Simulation summary

| Formula | Space group | Case | Method | Remark | Result | lab value |
|---|---|---|---|---|---|---|
| monoclinic Cu$_2$IrMg$_8$ | C2/m | - | r²SCAN | - | mean Bader charge (Mg) 1.44 e; mean Bader charge (Ir) -5.12 e; mean Bader charge (Cu) -3.18 e | - |
| triclinic C$_{10}$H$_{22}$MnN$_4$O$_{16}$P$_4$ | P-1 | - | r²SCAN+U+rVV10 | - | other spins edge below the valence band top 1.14 eV; other spins edge above the conduction band bottom 0.00 eV | - |
| Ce2VWN6 | P21/c | - | r²SCAN | - | field gradient Vzz (V) -1.90 ×10²¹ V/m²; field gradient's asymmetry (V) 0.43; quadrupole coupling size (V) 2.38 MHz; highest NQR line (V) 0.501 MHz; field gradient Vzz (W) -6.88 ×10²¹ V/m²; field gradient's asymmetry (W) 0.63 | - |
| monoclinic ordered CuGaTe$_{0.5}$S$_{1.5}$ | C2 | - | r²SCAN with spin–orbit coupling | The undoped crystal's own electrons and holes change the coefficient by 10 μV/K or more up to 10¹⁸ per cm³ at 900 K, and the second set's often at heavier doping and lower temperature too. Those values hang on the gap, and on giving electrons and holes the same relaxation time. r2SCAN usually makes a gap too narrow. HSE06 gives these bands a gap of 1.74 eV | undoped Seebeck coefficient (600 K) -538 μV/K; undoped Seebeck coefficient (900 K) -373 μV/K | - |
| In5Sb2PS3 | Pmm2 | - | sX-LDA | - | median energy of the optical transitions 4.052 eV | - |
| monoclinic Ag$_2$F$_8$Mg | P2$_1$/c | - | r²SCAN | - | hole mass (along b) 1.4 m_e; hole mass (at 25° from [101]) 16 m_e | - |
| rhombohedral Ga$_3$Mg$_4$Mn$_3$ | R3 | - | r²SCAN | - | largest atomic moment 3.76 μB; magnetisation 0.19 T; size of the spin polarisation at Fermi level 21 %; lead of parallel spins over the best other order -72.6 meV per magnetic atom | - |
| hexagonal HIPbSe | P6$_3$mc | - | r²SCAN+rVV10 | - | field gradient Vzz (Se) 29.0 ×10²¹ V/m²; field gradient's asymmetry (Se) 0.00; field gradient Vzz (I) -0.92 ×10²¹ V/m²; field gradient's asymmetry (I) 0.00; quadrupole coupling size (I) 15.3 MHz; highest NQR line (I) 4.59 MHz | - |
| orthorhombic Ba$_4$FeO$_{10}$Ti$_2$ | Cmce | at 600 K | r²SCAN+U | - | lattice thermal conductivity 1.3 W/(m K); isotopically pure lattice thermal conductivity 1.3 W/(m K); lattice thermal conductivity in 100 nm grains 1.2 W/(m K); lattice thermal diffusivity 0.48 mm²/s; isochoric heat capacity 2.67 MJ/(m³ K); heat capacity weighted anharmonic linewidth percent of frequency 6.9 | - |
| perovskite CrO$_3$Sc | - | - | r²SCAN | not the ground state | largest spin moment on one atom 2.521 μB | ordered moment = 2.7 μB (for Cr, at 1.5 K, by neutron diffraction, on a powder) |
| rhombohedral ordered Mg$_{0.4}$Cd$_{0.4}$Zn$_{0.2}$Te | R3m | - | PET-OMAD-S (machine-learned potential) | - | lowest optical phonon at the zone centre (negative if imaginary) 19.03 cm⁻¹; mean lattice thermal conductivity at 300 K 4.288 W/(m K); lattice thermal conductivity across the c axis at 300 K 4.556 W/(m K); lattice thermal conductivity along the c axis at 300 K 3.752 W/(m K); mean lattice thermal conductivity at 300 K with a single isotope of each element 4.375 W/(m K) | - |
| MgAg6Sb | P4/mmm | - | r²SCAN | - | colour CIELAB (L*) 85; colour CIELAB (a*) 2; colour CIELAB (b*) 3; colour CIELAB (C*) 4 | - |